Simulation summary

[DFT (r2SCAN)] rhombohedral Co3Mg2Si [R-3m] (remark: the magnetic order is undecided): max. atomic moment = 1.57 μ_B, μ_0M_s = 0.00 T, modulus of the electron spin polarization P(EF) = 0.0 %, ferromagnetic stabilization energy relative to the lowest competing magnetic order = -1 meV per magnetic atom
[r²SCAN+U] monoclinic Fe2O5P [C2/c]: max. atomic moment = 3.93 μ_B, μ_0M_s = 0.00 T, ferromagnetic stabilization energy relative to the lowest competing magnetic order = -58 meV per magnetic atom; vs lab value: Fe2O5P (Pnma): ordered moment = 4.22 μB (for Fe, the larger of two iron sites, at 12.1 K)
[hybrid DFT (HSE06)] rhombohedral CrFe3O6 [R32]: max. atomic moment = 3.98 μ_B, μ_0M_s = 0.00 T, ferromagnetic stabilization energy relative to the lowest competing magnetic order = -185 meV per magnetic atom
[DFT (PBE)] rhombohedral VCr2MgO6 [R3]: max. atomic moment = 2.23 μ_B, μ_0M_s = 0.12 T, modulus of the electron spin polarization P(EF) = 100 %, ferromagnetic stabilization energy relative to the lowest competing magnetic order = -19.2 meV per magnetic atom
[DFT (r2SCAN)] tetragonal CoMnCaSi2 [P4/nmm]: max. atomic moment = 3.32 μ_B, μ_0M_s = 0.00 T, modulus of the electron spin polarization P(EF) = 0.0 %, ferromagnetic stabilization energy relative to the lowest competing magnetic order = -98 meV per magnetic atom
[DFT (r2SCAN)] trigonal CrBiTeO6 [P312]: max. atomic moment = 2.39 μ_B, μ_0M_s = 0.00 T, ferromagnetic stabilization energy relative to the lowest competing magnetic order = -8.7 meV per magnetic atom
[hybrid DFT (HSE06)] Ba2CuHgO4 [P4/mmm]: max. atomic moment = 0.66 μ_B, μ_0M_s = 0.00 T
[DFT (r2SCAN)] 1:2 ordered perovskite barium cobalt niobate: max. atomic moment = 2.60 μ_B, μ_0M_s = 0.00 T; vs lab value: ordered moment = 1.02 μB (for Co, 0.244 K, neutron powder diffraction), saturation moment per atom = 0.1 μB (powder, in a saturating field, 0.5 K, SQUID magnetometry)
[r²SCAN+rVV10] orthorhombic HgGdCsS3 [Cmcm]: max. atomic moment = 6.96 μ_B, μ_0M_s = 0.00 T, ferromagnetic stabilization energy relative to the lowest competing magnetic order = -2 meV per magnetic atom
[hybrid DFT (HSE06)] NiAs-type MnSe [P63/mmc]: max. atomic moment = 4.47 μ_B, μ_0M_s = 0.00 T, ferromagnetic stabilization energy relative to the lowest competing magnetic order = -123 meV per magnetic atom
[r²SCAN+rVV10] tetragonal FeRbN [P4/nmm]: max. atomic moment = 2.71 μ_B, μ_0M_s = 0.00 T, modulus of the electron spin polarization P(EF) = 0.0 %, ferromagnetic stabilization energy relative to the lowest competing magnetic order = -340 meV per magnetic atom
[DFT (r2SCAN)] inverse perovskite InCe3N (remark: the magnetic order is undecided): max. atomic moment = 0.83 μ_B, μ_0M_s = 0.00 T, modulus of the electron spin polarization P(EF) = 0.0 %, ferromagnetic stabilization energy relative to the lowest competing magnetic order = 0.0 meV per magnetic atom
[DFT (r2SCAN)] hexagonal NiCo [P63/mmc]: max. atomic moment = 1.97 μ_B, μ_0M_s = 1.40 T, modulus of the electron spin polarization P(EF) = 73 %, ferromagnetic stabilization energy relative to the lowest competing magnetic order = 98 meV per magnetic atom; vs lab value: Co0.5Ni0.5 (alloy, fcc, Fm-3m): saturation moment per atom = 1.173 μB (298 K); NiCo (Fm-3m): ordered moment = 1.8 μB (for Co, neutron diffraction)
[DFT (r2SCAN)] GdYF6 [P21/m] (remark: the magnetic order is undecided): max. atomic moment = 6.89 μ_B, μ_0M_s = 0.83 T, ferromagnetic stabilization energy relative to the lowest competing magnetic order = 0.0 meV per magnetic atom
[DFT (r2SCAN)] Mn3RhGe4 [R3]: max. atomic moment = 3.08 μ_B, μ_0M_s = 0.86 T, modulus of the electron spin polarization P(EF) = 2 %, ferromagnetic stabilization energy relative to the lowest competing magnetic order = 9 meV per magnetic atom
[DFT (r2SCAN)] MnPtO4 [Fdd2]: max. atomic moment = 2.43 μ_B, μ_0M_s = 0.00 T, ferromagnetic stabilization energy relative to the lowest competing magnetic order = -19 meV per magnetic atom